DFT results

* hexagonal As1 Ba1 K1 [No. 194]: r2SCAN mean atomic volume 33.5 Å^3/atom
* orthorhombic O5 P1 W1 [No. 33]: r2SCAN+U volumetric mass density 4.99 g/cm^3, decomposition energy ΔEd (compound minus competing phases) 6 meV/atom
* tetragonal Rb1 Sb1 Sr1 [No. 129]: DD-RSH-CAM with spin-orbit coupling theoretical energy band gap 2.29 eV
* Y2MgSi2 [P4/mbm]: r2SCAN theoretical energy band gap 0.00 eV
* tetragonal lithium fluoride [No. 123]: r2SCAN static relative permittivity 4.4; vs experiment: LiF (cubic, Fm-3m): static permittivity = 9
* rhombohedral H1 Li2 [No. 166]: r2SCAN, for the best-conducting or the mean polarisation threshold energy for interband transitions to give ε″ = 1 (most conductive or averaged polarisation) 3.03 eV, Epl of the lowest plasmon mode (best-conducting or average polarization) 2.67 eV
* Sc3RhAu2 [P-3m1]: PBEsol mean atomic volume 18.1 Å^3/atom
* AlF3 [Pm-3m]: LDA (remark: doubtful) hole effective mass (harmonic mean over directions) 2.265 m_e
* alpha-Ti [P63/mmc], at 9 GPa: PET-MAD-S 1.6 (machine-learned potential) mean atomic volume 16.0 Å^3/atom; vs experiment: Ti (P63/mmc) at ambient pressure: volume = 17.66 Å³/atom (diffraction)
* orthorhombic Hf1 O8 Si3 [No. 21]: HSE06 theoretical energy band gap 6.54 eV
* hexagonal Pt1 Sr1 [No. 194]: r2SCAN, from the optical spectrum plasma frequency ωp of the free electrons 3.44 eV
* tetragonal Fe1 La1 O8 Sr5 [No. 107]: r2SCAN+U net magnetic moment μ 0.00 Bohr magnetons per atom